Within DFT (PBEsol), NaBiS2 in R-3m (remark: without LO-TO splitting) is found to have a maximum zone-center phonon frequency (no LO-TO splitting) of 253 1/cm.
AgGaTe2 in I-42d was studied in PET-OMAD-S (machine-learned potential) (remark: without LO-TO splitting), where its maximum zone-center phonon frequency (no LO-TO splitting) equals 199 1/cm.
Within r2SCAN+rVV10, Ba2HgO3 in No. 166 (remark: without LO-TO splitting) is found to have a maximum zone-center phonon frequency (no LO-TO splitting) of 660 1/cm.
Within PET-OMAD-S (machine-learned potential), NbRe2 in No. 164 (remark: without LO-TO splitting) is found to have a maximum zone-center phonon frequency (no LO-TO splitting) of 237 1/cm.
In experiments on CrSi2 (P6222), the highest zone-centre phonon is 456 cm⁻¹ (single crystal, 295 K, circularly polarised Raman). Within DFT (PBEsol), C40 CrSi2 in No. 180 (remark: without LO-TO splitting) is found to have a maximum zone-center phonon frequency (no LO-TO splitting) of 483 1/cm.
Within PET-OMat-S (machine-learned potential), ScLi2 in No. 139 (remark: without LO-TO splitting) is found to have a maximum zone-center phonon frequency (no LO-TO splitting) of 369 1/cm.
Within MACE-MPA-0 (machine-learned potential), La3YN in No. 221 (remark: without LO-TO splitting) is found to have a maximum zone-center phonon frequency (no LO-TO splitting) of 142 1/cm.
Within MACE-MPA-0 (machine-learned potential), BaGaSnH in P3m1 (remark: without LO-TO splitting) is found to have a maximum zone-center phonon frequency (no LO-TO splitting) of 1122 1/cm.
Within r2SCAN+rVV10, Be2B3P7O24 in No. 21 (remark: without LO-TO splitting) is found to have a maximum zone-center phonon frequency (no LO-TO splitting) of 1341 1/cm.
In experiments on unstrained AlAs (zinc blende, F-43m), the highest zone-centre phonon is 363 cm⁻¹ (Raman). AlAs ((110)-plane biaxial strain: -0.75%) was studied in GFN1-xTB (tight binding) (remark: without LO-TO splitting), where its maximum zone-center phonon frequency (no LO-TO splitting) equals 345 1/cm.
B2 RuHf was studied in DFT (PBE) (remark: without LO-TO splitting), where its maximum zone-center phonon frequency (no LO-TO splitting) equals 161 1/cm.
LiPtIn2 in Fm-3m was studied in PET-OMAD-S (machine-learned potential) (remark: without LO-TO splitting), where its maximum zone-center phonon frequency (no LO-TO splitting) equals 302 1/cm.
Within DFT (PBEsol), AuPd2CuSn2 in No. 164 (remark: without LO-TO splitting) is found to have a maximum zone-center phonon frequency (no LO-TO splitting) of 177 1/cm.
ZnGeP2S6 in No. 146 was studied in r2SCAN+D4 (remark: without LO-TO splitting), where its maximum zone-center phonon frequency (no LO-TO splitting) equals 573 1/cm.
Within DFT (PBEsol), MgAg2In in Fm-3m (remark: without LO-TO splitting) is found to have a maximum zone-center phonon frequency (no LO-TO splitting) of 207 1/cm.
Within DFT (PBEsol), vacancy-ordered double perovskite Cs2TiCl6 (remark: without LO-TO splitting) is found to have a maximum zone-center phonon frequency (no LO-TO splitting) of 326 1/cm.
As measured, unstrained InP (zincblende, F-43m) has a highest zone-centre phonon of 308.2 cm⁻¹ (4.2 K, quoted from earlier work). InP (uniaxial [001] strain of -0.75%) was studied in DFT (PBEsol) (remark: without LO-TO splitting), where its maximum zone-center phonon frequency (no LO-TO splitting) equals 297 1/cm.
Within PET-OMat-S (machine-learned potential), BeCuS2 in No. 115 (remark: without LO-TO splitting) is found to have a maximum zone-center phonon frequency (no LO-TO splitting) of 544 1/cm.
AlTaO4 in P2/c was studied in DFT (r2SCAN) (remark: without LO-TO splitting), where its maximum zone-center phonon frequency (no LO-TO splitting) equals 863 1/cm.
As measured, SiO2 (P42/mnm) has a highest zone-centre phonon of 967 cm⁻¹ (rutile (stishovite), Raman scattering). stishovite (SiO2) in P42/mnm was studied in DFT (PBEsol) (remark: without LO-TO splitting), where its maximum zone-center phonon frequency (no LO-TO splitting) equals 926 1/cm.
Within DFT (PBEsol), PdAuGaSb in No. 156 (remark: without LO-TO splitting) is found to have a maximum zone-center phonon frequency (no LO-TO splitting) of 189 1/cm.
D022 TiAl3 ((001)-plane biaxial strain: -0.75%) was studied in SevenNet-l3i5 (machine-learned potential) (remark: without LO-TO splitting), where its maximum zone-center phonon frequency (no LO-TO splitting) equals 334 1/cm.
Within DFT (LDA), rock-salt TiC in No. 225 (remark: without LO-TO splitting) is found to have a maximum zone-center phonon frequency (no LO-TO splitting) of 554 1/cm.
In the lab, Li2O (antifluorite, Fm-3m) at ambient pressure shows a highest zone-centre phonon of 520 cm⁻¹ (powder, Raman spectroscopy). Li2O in No. 225 (10 GPa) was studied in DFT (LDA) (remark: without LO-TO splitting), where its maximum zone-center phonon frequency (no LO-TO splitting) equals 621 1/cm.